First-principles data

r2SCAN predicts that orthorhombic Ta3MnB3 (space group No. 63) has a volume of 11.3 Å³ per atom.

r2SCAN+U gives Li4NiTaO6 (space group C2) a volume of 8.9 Å³ per atom.

PET-MAD-S 1.6 (machine-learned potential) predicts that trigonal SrRh2P2 (space group No. 154) has a volume of 18.6 Å³ per atom.

r2SCAN+rVV10 predicts that monoclinic Ba2In3Bi2 (space group No. 12) has a volume of 35.0 Å³ per atom.

r2SCAN+U gives monoclinic SrFeNpO5 (space group No. 15) a volume of 15.2 Å³ per atom.

PBEsol predicts that monoclinic Ga2S2Se (space group No. 9) has a volume of 22.6 Å³ per atom.

OFR2 gives rhombohedral In3AlBi4 (space group No. 160) a volume of 36.0 Å³ per atom.

r2SCAN gives KMgBO3 (space group P213) a volume of 13.2 Å³ per atom. Experimentally, it has a volume of 13.30 Å³/atom (295 K, diffraction).

HSE06 predicts that tetragonal ZnBeTe2 (space group No. 115) has a volume of 25.6 Å³ per atom.

r2SCAN gives Ba2Mg6ZnIn (space group R-3m) a volume of 30.0 Å³ per atom.

r2SCAN gives trigonal In5AlAs4Sb2 (space group No. 156) a volume of 29.7 Å³ per atom.

r2SCAN predicts that W2Mo2CrN5 (space group P3m1) (P3m1 order with 9% unlike pairs) has a volume of 9.8 Å³ per atom.